crystal, space group, system, theory, remark, theoretical band gap [eV], measured
(110)-oriented c-boron nitride surface, -, thickness t = 7.6 Å, DFT (PBEsol), -, 2.4, "bulk BN (zincblende, F-43m): band gap 6.4 eV (300 K, indirect)"
calcite-type AlBO3, R-3c, -, DFT (PBE), -, 5.9, -
SrMg2N2, P-3m1, -1.6% uniaxial strain along [11-20], HSE06@PBE, -, 3.0, -
trigonal Hg3Sb2, P-3m1, -, DFT (PBEsol), -, 0.0, -
orthorhombic CsAuAs, Cmce, -, hybrid DFT (HSE06), -, 1.1, -
hexagonal BeTaSi, P6_3/mmc, -, DFT (PBEsol), -, 0.0, -
orthorhombic scandium(III) telluride, Fddd, -, hybrid DFT (HSE06), -, 0.6, -
rhombohedral aluminum hydride, R-3c, under 6 GPa pressure, HSE06@PBE, -, 3.9, "AlH3 (R-3c) at ambient pressure: optical gap 3.72 eV (powder, UV-vis diffuse reflectance absorption edge)"
trigonal La2Ti3O9, P-3m1, -, DFT (r2SCAN), -, 2.3, -
tetragonal ordered FeS0.5Se0.5, P4mm, "two-dimensional crystal, 4-layer", rev-vdW-DF2, doubtful, 0.0, -
monoclinic Pr4Sc3Rh5O18, P2_1, -, hybrid DFT (HSE06), 4f levels left out, 2.5, -
trigonal ordered Sr0.5Ca2.5P2, P-3m1, -, hybrid DFT (HSE06), -, 2.2, -
Hg2As3Cl, C2/c, -, hybrid DFT (HSE06), -, 1.5, -
rhombohedral MgCdZn2O4, R3m, -, DFT (PBEsol), -, 0.4, -
orthorhombic KPdTlAs2, Cmcm, -, hybrid DFT (HSE06), -, 0.4, -
hexagonal Li2PdCu, P-6m2, -, DFT (r2SCAN), -, 0.0, -
CaF2, Fm-3m, -, LAK, -, 7.7, band gap 12.0 eV
cubic cesium silver indium bromide, -, with the lattice vectors of Cs2AgBiBr6, WC, -, 0.2, "unstrained Cs2AgInBr6 (Fm-3m): optical gap 2.36 eV (powder, diffuse reflectance)"
niobium, -, under 8 GPa pressure, vdW-DF-cx, -, 0.0, "Nb (Im-3m) at ambient pressure: band gap 0 eV (a metal, no gap)"
trigonal Li2BaMgP2O8, P-3, -, HSEsol, -, 7.7, -
In3P2As, Imm2, -, HSE06@PBE, -, 1.1, -
cubic Sr2TiGeO6, Fm-3m, -, r2SCANh, -, 4.1, -
TaAs, I41md, -, MS2, -, 0.0, -
hexagonal Mo2CGe, P6_3/mmc, with the lattice vectors of Ti2CGe, DFT (PBE), -, 0.0, -